compound; space group; method; E_f [eV/atom]; experimental value
MgHfSb2O8; Cmmm; r2SCAN meta-GGA; -2.4; -
RbPO3; Pnma; HSE06+D3; -2.4; RbPO3 (P21/c): formation enthalpy -1237 kJ/mol (298.15 K, National Bureau of Standards evaluation of decomposition pressures)
MoTiS2Se2; P-6m2; rev-vdW-DF2; -1.0; -
Cs2TeF6; P-3m1; r2SCAN meta-GGA; -2.6; -
Sr2GaVO6; Fm-3m; r2SCAN meta-GGA; -2.8; -
Y2InPb3; Cmmm; r2SCAN meta-GGA; -0.5; -
Y2AsP; P4/mmm; r2SCAN meta-GGA; -1.8; -
NH4PbI3; Pnma; r²SCAN+rVV10; -0.6; -